DFT results

* hexagonal GdV6Sn6 (space group P6/mmm): DFT-r2SCAN (remark: without LO-TO splitting) highest zone-center phonon 289 cm⁻¹
* trigonal Ni2PtSb6 (space group P-31m): DFT-r2SCAN quadrupole coupling size (Sb) 180 MHz, highest NQR line (Sb) 51.3 MHz
* tetragonal SrB2S4 (space group I4/m): r2SCAN with spin–orbit coupling r2SCAN gap with the coupling 3.21 eV
* cubic Mn17Fe12 (space group I-43m), (110) face: DFT-r2SCAN surface energy 1.72 J/m²
* tetragonal BaCu2GeS4 (space group I-42m): DFT-r2SCAN electron effective mass 0.43 electron masses
* trigonal BaSr2S3 (space group P-3m1), negative charge carriers (e⁻): r2SCAN with spin–orbit coupling Seebeck coefficient at 300 K (doping 1e+18 per cm³) -502 μV/K, Seebeck coefficient at 300 K (doping 1e+19 per cm³) -306 μV/K, Seebeck coefficient at 300 K (doping 1e+20 per cm³) -130 μV/K, Seebeck coefficient at 300 K (doping 1e+21 per cm³) -32 μV/K
* hexagonal HoPt4B (space group P6/mmm), (0001) face: DFT-r2SCAN surface energy 1.59 J/m²
* Na2CaCrRe2B6P12 (space group Cm): DFT-HSE06 volume 14.1 Å³ per atom
* triclinic C9H6N6 (space group P-1): r2SCAN+rVV10 energy above hull 249 meV/atom, cohesive energy 5.26 eV/atom, density 1.63 g/cm³
* tetragonal SrPdIrGe2 (space group I-4m2): DFT-r2SCAN formation energy -0.68 eV per atom
* rhombohedral Sr2BiSbO6 (space group R-3): DFT-r2SCAN density 6.75 g/cm³, energy above competing phases 19 meV/atom, cohesive energy 4.77 eV/atom
* orthorhombic CoPt (space group Cmcm): r2SCAN with spin–orbit coupling orbital moments (spins along b, Co) 0.050 μB
* rhombohedral Ga5Al2P3Sb4 (space group R3m), under biaxial strain of -3% in the (0001) plane: DFT-r2SCAN (remark: without LO-TO splitting) highest zone-center phonon 446 cm⁻¹
* tetragonal Sr10Cu5W4MoO30 (space group I4/m): DFT-r2SCAN energy above hull 28 meV/atom, cohesive energy 5.69 eV/atom, density 6.71 g/cm³, formation energy with spin-orbit coupling -2.480 eV/atom
* tetragonal Li2PaUN4 (space group I-4m2): DFT-r2SCAN mean Bader basin volume (Li) 3.6 Å³, mean Bader basin volume (Pa) 17.0 Å³, mean Bader basin volume (U) 16.5 Å³, mean Bader basin volume (N) 17.1 Å³
* Li2O (space group Pnma), -0.75% uniaxial strain along [001]: DFT (LDA) computed band gap 5.85 eV; vs measured: unstrained Li2O (Fm-3m): band gap = 8.0 eV
* cubic Sc7Al (space group Fm-3m): DFT-r2SCAN mean Bader basin volume (Sc) 18.8 Å³, mean Bader basin volume (Al) 40.1 Å³
* Ba3SiO5 (space group I4/mcm), La on Ba's site, site 8h at 0.18 0.68 0: r2SCAN with HSE06 band edges (remark: further charges may be stable) unpaired electrons (charge +1) 0.00, unpaired electrons (charge 0) 1
* triclinic Mg4ZrN4 (space group P-1), N-site O, Wyckoff position 2i (0.35, 0.34, 0.49), at the chemical potential limit that most favours the defect: r2SCAN with HSE06 band edges (remark: further charges may be stable) formation energy with Fermi level at valence band top (charge +1) -1.92 eV
* tetragonal SrCeTi2O6 (space group I-42m): DFT-HSE06 computed band gap 0.00 eV
* orthorhombic TiCoSn (space group Pnma): DFT-r2SCAN shear modulus 52.2 GPa, Young's modulus 136 GPa, Poisson ratio 0.30, density 7.52 g/cm³, hydrostatic bulk modulus 107 GPa, universal anisotropy index 0.79
* monoclinic Ca2Mn3O8 (space group C2/m), at T = 300 K: r2SCAN+U lattice thermal conductivity within one 100 nm grain (a) 7.3 W/(m K), lattice thermal conductivity within one 100 nm grain (b) 11 W/(m K), lattice thermal conductivity within one 100 nm grain (c) 12 W/(m K)
* BiAsO4 (space group I41/a): r2SCAN shifted to the HSE06 gap refractive index at long wavelengths 2.16, electronic permittivity 4.65, refractive index at 589 nm 2.22, birefringence at long wavelengths 0.025, birefringence at 589 nm 0.026, Abbe number 27; vs measured: refractive index = 2.2 (β, at 589 nm, only one index listed)
* monoclinic VIBr (space group P21/m): r2SCAN+U+rVV10 volume 29.5 Å³ per atom
* monoclinic Fr4ReN3 (space group C2/c), vacancy on the N sublattice, Wyckoff position 4e at (0, 0.85, 0.25): DFT-HSE06 (remark: The perfect crystal gains by a distortion that a defect or a carrier set off in another calculation, so it is probably unstable at 0 K, and these numbers are for the undistorted form) transition level above valence band (+1/0) 1.65 eV, transition level below conduction band (+1/0) 0.63 eV
* rhombohedral Rb2CdGeI6 (space group R-3): r2SCAN+rVV10 field gradient Vzz (Rb) 1.68 ×10²¹ V/m², field gradient's asymmetry (Rb) 0.00, quadrupole coupling size (Rb) 5.42 MHz, highest NQR line (Rb) 2.71 MHz, field gradient Vzz (Cd) 0.86 ×10²¹ V/m², field gradient's asymmetry (Cd) 0.00
* Cs2Mg(SeO4)2·6H2O Tutton's salt: DFT-r2SCAN distance to the next valence band 0.00 eV
* face-centered cubic Au(100)/orthorhombic AuSn4(010) interface: r2SCAN+rVV10 work of separation 1.62 J/m², shortest distance across 2.88 Å, contact potential 0.82 eV
* monoclinic As2TeSe2 (space group P21/m): optB86b-vdW magnetic moment 0.00 μB per atom
* alpha-Zr: isotropic Eliashberg theory in r2SCAN superconducting temperature by isotropic Eliashberg theory in r2SCAN, with any correction for spin-orbit coupling 1.4 K
* orthorhombic LaWN3 (space group Pmc21): r2SCAN shifted to the HSE06 gap computed onset above band gap 0.84 eV, onset of direct absorption at 10 per μm 2.61 eV, direct absorption at 589 nm 1.6 per μm, efficiency of an ideal solar cell 0.5 μm thick by direct absorption 10.5 %
* triclinic C23H45N3O3 (space group P1): r2SCAN with spin–orbit coupling valence spin splitting 0.00 meV, conduction spin splitting 0.00 meV